Simulation summary

crystal  expt.  functional  average linear thermal expansivity at T = 300 K [ppm/°C]  direction-averaged linear thermal expansivity at 300 K from a full quasi-harmonic calculation [ppm/°C]  average Gruneisen parameter at 300 K  isochoric temperature derivative of pressure at 300 K [MPa/K]  zero-point volume expansion [% of volume]  equilibrium volume at 300 K [A^3/atom]
hexagonal graphite (C)  linear thermal expansion coefficient 7.86 10⁻⁶/K (graphite, 313 K), Grüneisen parameter -1 (hexagonal graphite, in the basal plane, 273 K), volume 8.82 Å³/atom (diffraction)  r2SCAN+rVV10  7.2  8.3  0.49  0.79  0.99  8.84